r²SCAN predicts that Au incorporated on the Ni sublattice (next to 11 Ni and 1 Ta) in TaNi8 (No. 139) (substitution level 1/24) has a lattice constant a of 7.615 Å, a lattice constant c of 3.546 Å, a mean distance from the doped site to its 12 nearest neighbours of 2.573 Å and a change in volume per atom of 2.428 %.

HSE gives Al on Si's site next to N on O's site in HfSiO4 (I41/amd) (remark: Al_Si–N_O(+6) has rearranged away from the named sites; Al_Si–N_O(+6) may not be converged; N_O(+5) may not be converged; the host may rearrange around N_O(+5)) a binding energy (positive if they attract) (Al_Si(+1) + N_O(+5) → Al_Si–N_O(+6)) of 4.51 eV.

mTASK predicts that MgPd4Ag4 (No. 139) (biaxially strained by +3% in the (110) plane) has a density of states within about 0.2 eV of the Fermi level of 0.284 states/eV per atom.

SCAN gives wurtzite BeO (P63mc) a volume of 7 Å³ per atom. Experiment gives it a volume of 6.90 Å³/atom (diffraction).